DFT results

crystal  symmetry  case  method  mean atomic volume [A^3/atom]  measured
α-Sn  -  under 0.5 GPa pressure  r2SCAN+rVV10  34.5  Sn (Fd-3m) at ambient pressure: volume 34.19 Å³/atom (diffraction)
SrCa  Pmmm  3/3 SL  PBEsol  45.9  -
NaBe2As2  Pnma  -  r2SCAN+rVV10  16.6  -
Mn₄Mo₃O₁₃  R3  -  r2SCAN+U  29.1  -
ZrCoSi  Pnma  -  PBE  14.8  -
Cu3Au-type PtCu₃  -  uniaxial [001] strain of +1.2%  MEAM (force field)  12.7  -
InTe  Fm3̄m  under 8 GPa pressure  PBEsol  25.9  InTe (Fm-3m) at ambient pressure: volume 29.22 Å³/atom (diffraction)
Ni6GaAl  P4/mmm  -  r²SCAN  11.0  -
SbIO₂F₄  P1̄  -  r2SCAN+D4  17.5  -
Mn₉Be₄Ga₃  P4/mmm  -  r²SCAN  12.0  -
RbSc₂NTe₂  P4/mmm  -  r²SCAN  26.6  -
HgZn₄Cl₆  P4̄m2  -  r²SCAN  25.7  -